formula; space group; theory; volume per atom [Å³/atom]; measured
rubidium hexachlorostannate(IV); P-3m1; SOGGA; 28.7; Rb2SnCl6 (Fm-3m): volume 28.94 Å³/atom (diffraction)
K3Al2(PO4)3; Pna21; DFT-r2SCAN; 15.5; -